Calculations on Al7O3(PO4)5 (C2) with r²SCAN (remark: without LO-TO splitting) yield a maximum zone-center phonon frequency (no LO-TO splitting) of 1236 cm-1.

With r²SCAN, we obtain for monoclinic OsAcNa2O6 (P21/c) a closest Os–O contact distance of 1.88 Å, a closest Na–O contact distance of 2.32 Å and a closest Ac–O contact distance of 2.41 Å.

Calculations on orthorhombic Ga2GeO5 (Pnnm) with Boltzmann equation in the hybrid HSE06 yield an off-diagonal fraction κ_OD/κ_L at room temperature from phonon Boltzmann transport at the HSE06 level of 13.94 %, a lattice thermal conductivity anisotropy κ_max/κ_min at room temperature (HSE06) of 1.7, a HSE06 lattice thermal conductivity along the least conductive direction at room temperature of 3.07 W m⁻¹ K⁻¹, a HSE06 average phonon linewidth-to-frequency ratio at room temperature of 3.2 % and a direction-averaged lattice thermal conductivity κ_lat at room temperature from the HSE06 phonon BTE of 4.18 W m⁻¹ K⁻¹.

With PBEsol+DMFT, we obtain for tetragonal IrTi (-1.6% uniaxial strain along [110]) a largest screened d-shell local moment in the paramagnetic phase of 0.151 Bohr magnetons, a maximum equal-time d-shell moment of 1.573 Bohr magnetons and a ratio of the quasiparticle effective mass to the band mass of 1.128.

With PET-MAD-S 1.6 (machine-learned potential), we obtain for cubic AlLaBr6 (Fm-3m) a lowest zone-center optical phonon frequency (negative if imaginary) of -32.92 cm-1.

Calculations on the (311) cubic AlSr2SbO6 surface (Fm-3m) with r²SCAN yield a surface energy of 1.50 J/m2.

Calculations on Mg3NiO4 (Pm-3m) (temperature: 300) with r2SCAN+U yield a r2SCAN+U BTE 4ph share of heat-carrying phonon scattering at room temperature of 6.0 % and a thermal-conductivity-weighted median phonon mean free path Λ_50 at room temperature (Boltzmann transport, r2SCAN with Hubbard U) of 204.6 nm.

Calculations on hexagonal SnCdCa (P63mc) (on the lattice of SrCdSn) with WC (remark: without LO-TO splitting) yield a maximum zone-center phonon frequency (no LO-TO splitting) of 180 cm-1.

Calculations on orthorhombic Al2Rb2Si3O10 (Fdd2) with r²SCAN (remark: signs depend on the cell's orientation) yield a Pockels coefficient r33 of 1.60 pm/V, a Pockels coefficient r13 of 0.70 pm/V, a Pockels coefficient r23 of -0.60 pm/V, a Pockels coefficient r51 of 0.41 pm/V and a Pockels coefficient r42 of 0.05 pm/V.

Calculations on Pt (Fm-3m) with r²SCAN yield a G-modulus of 50.1 GPa, a modulus of elasticity in tension of 142 GPa, a Poisson's ratio ν of 0.41, a mass density of 21.2 g cm⁻³, a bulk modulus of 272 GPa and a universal anisotropy index A^U of 0.07. In experiments on it, the shear modulus is 64 GPa (fcc), the Young's modulus is 171 GPa (face-centered cubic), the Poisson's ratio is 0.39, the density is 21.45 g/cm³ (pure) and the bulk modulus is 288.4 GPa (extrapolated to 0 K).

With a dielectric-dependent hybrid + SOC, we obtain for the LaSc0.75Y0.25O3–LaScO3 heterointerface, pseudomorphic on BaSnO3(001) a ΔE_v (first layer relative to the second layer) of -0.0571 eV, a calculated bandgap of the first layer of 6.23 eV and a calculated bandgap of the second layer of 6.04 eV.

Calculations on MgPt6Sn (P4/mmm) with r²SCAN yield an ε″ (interband, 3 eV) of 14 and an ε″ (interband, 5 eV) of 6.8.